Sr2Ag3Au [Cm] / r2SCAN meta-GGA / permittivity at 633 nm (ε1) -7.0 / permittivity at 633 nm (ε2) 17
RuV₂Ti [F-43m] / rSCAN / calculated band gap 0.00 eV
Pd₂NiMg₃ [P-3m1] / r2SCAN meta-GGA / resistivity times mean free path along worst axis 9.68 ×10⁻¹⁶ Ω m² / spin polarisation of current 32 %
In₂AgLiSe₄ [I-4] / r2SCAN+rVV10 / energy above hull 0.0 meV/atom / cohesive energy 3.37 eV/atom / density 5.13 g/cm³
ThCuCsTe₃ [Cmcm] / r2SCAN+rVV10 / density 6.23 g/cm³ / energy above competing phases -41 meV/atom / cohesive energy 4.29 eV/atom
TlBiP2S6 [P21] / HSE06 hybrid DFT / calculated band gap 2.65 eV; vs experiment: optical gap 1.81 eV (at 298 K, by diffuse reflectance)
PtRh₂La [R-3m] / r2SCAN meta-GGA / states at the Fermi level per eV per atom of its element (La 5d) 0.19 / states at the Fermi level per eV per atom of its element (La 4f) 0.039 / states at the Fermi level per eV per atom of its element (Rh 4d) 0.60 / states at the Fermi level per eV per atom of its element (Pt 5d) 0.29
Ni₄PdTi [F-43m] / revTPSS / density of states within about 0.2 eV of the Fermi level 1.024 states/eV per atom
cubic magnesium selenide (100) on top of hexagonal tungsten diselenide (0001) / r2SCAN+rVV10 with HSE06 band edges / valence offset (film less substrate) -0.40 eV / conduction offset (film less substrate) 0.73 eV
Al₂Ga₂P₃Sb [C2], at 3 GPa / r2SCAN meta-GGA / lowest optical phonon at the zone centre (negative if imaginary) 94.18 cm⁻¹
Zn₇AuY₂ [P-4m2] / r2SCAN meta-GGA / mean Bader basin volume (Y) 16.7 Å³ / mean Bader basin volume (Au) 24.9 Å³ / mean Bader basin volume (Zn) 17.4 Å³
In₄Bi₂S₉ [P-3c1], V_In, 4d position, fractional coordinates 1/3, 2/3, 0.32, growth conditions that best promote this defect / r2SCAN with HSE06 band edges / formation energy with Fermi level at valence band top (charge +3) -0.11 eV / formation energy with Fermi level at valence band top (charge +1) 0.73 eV / formation energy with Fermi level at valence band top (charge -1) 2.13 eV / formation energy with Fermi level at valence band top (charge -3) 3.83 eV
Ag2HgSnSe2S2 [Fmm2], electrons / r2SCAN+SOC (remark: The undoped crystal's own electrons and holes change the coefficient by 10 μV/K or more up to 10¹⁸ per cm³ at 300 K, up to 10¹⁹ at 600 K and up to 10¹⁹ at 900 K, and the second set's often at heavier doping and lower temperature too. Those values hang on the gap, and on giving electrons and holes the same relaxation time. r2SCAN usually makes a gap too narrow. HSE06 gives these bands a gap of 0.59 eV) / highest power factor over relaxation time (300 K) 0.65 ×10¹⁰ W/(m K² s) / highest power factor over relaxation time (600 K) 2.4 ×10¹⁰ W/(m K² s) / highest power factor over relaxation time (900 K) 5.6 ×10¹⁰ W/(m K² s)
InBiTe₂ [R3m], In_Bi, optimal growth conditions for forming the defect / r2SCAN+rVV10 with HSE06 band edges (remark: further charges may be stable; The perfect crystal gains by a distortion that a defect or a carrier set off in another calculation, so it is probably unstable at 0 K, and these numbers are for the undistorted form) / formation energy with Fermi level at valence band top (charge 0) 0.01 eV
TaLaPb₂O₆ [R-3] / SOGGA / bulk modulus 106 GPa
AsP₅ [Cm] / PET-MAD-S 1.6+D3(BJ) (machine-learned potential) / lowest optical phonon at the zone centre (negative if imaginary) 79.83 cm⁻¹ / mean lattice thermal conductivity at 300 K 19.16 W/(m K) / mean lattice thermal conductivity at 300 K with a single isotope of each element 19.16 W/(m K)